Calculated properties

- amorphous Al61Si16P12B11 oxide: r2SCAN with HSE06's shift (remark: a learned potential made the glass) calculated Tauc gap energy ET 6.595 eV, real part of the refractive index at 633 nm 1.592
- KOsONCl5 (P21/m, No. 11): r2SCAN+rVV10 electric field gradient (EFG) Vzz at potassium nuclei 0.67 ×10²¹ V/m², EFG asymmetry (K) 0.35, K quadrupolar coupling constant CQ (absolute value) 0.980 MHz, maximum potassium nuclear quadrupole resonance (NQR) frequency 0.500 MHz, electric field gradient (EFG) Vzz at oxygen nuclei 8.30 ×10²¹ V/m², EFG asymmetry (O) 0.03
- Sr3Al2WO9 (P-3m1, No. 164): r2SCAN B/G ratio 1.62, longitudinal sound velocity 7.15 km s⁻¹, vt 4.16 km s⁻¹, Debye-averaged speed of sound 4.61 km s⁻¹, ΘD 611 K, minimum lattice thermal conductivity 1.7 W/m-K
- SrAl2O4 (P21): r2SCAN Fröhlich coupling constant α for electrons 2.89, conduction-band polaron binding energy 153 meV, electron polaron effective mass 0.79 m0, αh 9.58, average LO phonon energy 51 meV
- kagome Fe3Sn2 (R-3m): revPBE unit cell dimension a 5.365 Å, lattice parameter c 19.979 Å [lab value: a = 5.344, c = 19.845 Å (rhombohedral)]
- Ti3NbCu3 (R3m): SevenNet-0 (machine-learned potential) formation energy per atom 0.0 eV per atom
- Tl2MoF5 (C2/c): r2SCAN+U formation energy per atom -2.4 eV per atom
- Sn3Si2 (R3m, No. 160), ε_[11-20] = -0.8%, uniaxial: N12 E_strain 0.374 meV atom⁻¹, uniaxial stress (+ tensile, − compressive) -0.583 GPa
- Mg3Zn3Se4Te2 (P3m1): PET-OMat-S (machine-learned potential) lowest optical phonon frequency at Γ (imaginary shown as negative) 23.40 cm-1
- LaCeCu2O2Te2 (P4mm, No. 99): r2SCAN calculated min. direct gap 0.65 eV, calculated energy gap including spin-orbit interaction 0.62 eV
- amorphous germanium-tellurium-selenium (8 at.% Ge, 32 at.% Te and 60 at.% Se): r2SCAN+rVV10 (remark: a learned potential made the glass) specific heat capacity in the harmonic approximation at 500 K 0.261 J/(g K), specific heat capacity in the harmonic approximation at 600 K 0.263 J/(g K)
- RhNi5Cu4 (P4/mmm, No. 123): PET-OMat-S (machine-learned potential) bulk elastic modulus 182 GPa
- Mg3ZrNi8 (P3m1): r2SCAN formation energy per atom -0.3 eV per atom
- NiAuSn2 (Pmmn, No. 59): r2SCAN N(EF) 0.43 per eV per atom
- K3Pb2NpTe6 (C2/m, No. 12), 237Np nuclear gamma resonance (NGR) spectrum: r2SCAN+rVV10 chemical isomer shift of neptunium with respect to NpAl2 1 mm/s
- SrPb2MgCl8 (P2/m): r2SCAN+rVV10 mean net atomic charge of Sr from Bader analysis 1.64 e, mean net atomic charge of Pb from Bader analysis 1.35 e, mean net atomic charge of Mg from Bader analysis 1.75 e, mean net atomic charge of Cl from Bader analysis -0.76 e
- CuCoInO4 (Amm2, No. 38): r2SCAN+U volumetric mass density 6.21 g/cm^3, energy relative to the most stable decomposition products 75 meV atom⁻¹
- ErNi2B2 (C2/c), (010) surface, no spin: r2SCAN E_vac − EF 3.9 eV
- clinoenstatite (MgSiO3) (P21/c): r2SCAN 46 component of the elastic stiffness tensor in Voigt notation -11.5 GPa
- Ba2CuAl (R3m, No. 160): r2SCAN+SOC mean atomic volume 40 Å³/atom
- Cd4La3LuPd8 (R-3m, No. 166): PET-OMat-S (machine-learned potential) formation energy per atom -0.7 eV per atom
- cadmium oxide (Fm-3m, No. 225): HISS (remark: without LO-TO splitting) highest-frequency Γ mode without LO–TO splitting 259 cm-1 [lab value: highest zone-centre phonon 262 cm⁻¹ (rocksalt, infrared measurements)]
- ML WSSe (Se side down) on a PtTe electrode: r2SCAN+rVV10 with HSE06 band edges (remark: this method failed a lab check: a barrier's change between two contacts, against spectra) Ec − EF at the interface 1.42 eV, EF − Ev at the interface 0.51 eV
- hafnium germanate (I-4m2, No. 119): PBEsol (remark: doubtful) directional harmonic mean hole mass ⟨1/mh*⟩⁻¹ 3.761 m0
- Ag2FeCuP2O8 (P-4, No. 81), ε_[001] = +1.5%, uniaxial: HSE06 (remark: doubtful: it relaxed to a cell whose proportions differ from the given one's by over 8%) calculated electronic band gap 1.5 eV
- LiBrO4·3H2O (P63mc, No. 186): r2SCAN+rVV10 mean atomic volume 9 Å³/atom [lab value: volume 9.84 Å³/atom (296 K, diffraction)]
- ZnAu2F8 (P21/c, No. 14), substitutional Cl impurity at the F site, 4e (0.44, 0.7, 0.28), under optimal growth conditions for forming this defect: r2SCAN with HSE06 band edges ΔEf(q = 0) with the Fermi energy at the VBM 1.11 eV
- AlBP2 (P-4m2), +1% biaxial strain in the (001) plane: r2SCAN calculated electronic band gap 1.0 eV
- Sr2RhN2 (I4/mmm): r2SCAN electric field gradient (EFG) Vzz at nitrogen nuclei -5.42 ×10²¹ V/m², EFG asymmetry (N) 0.00, N quadrupolar coupling constant CQ (absolute value) 2.68 MHz, maximum nitrogen nuclear quadrupole resonance (NQR) frequency 2.01 MHz
- amorphous Al9Y: r2SCAN (remark: a learned potential made the glass; some cells are partly ordered) specific heat capacity in the harmonic approximation at 500 K 0.725 J/(g K), specific heat capacity in the harmonic approximation at 600 K 0.733 J/(g K)
- In4Sn3O12 (P1, No. 1), neutral vacant In site, 1a site (0.09, 0.55, 0.25), In-rich conditions: r2SCAN formation energy before relaxation 10.49 eV, change in total magnetic moment 1 μB
- Zr5Al3C (P63/mcm, No. 193): r2SCAN bulk elastic modulus 109 GPa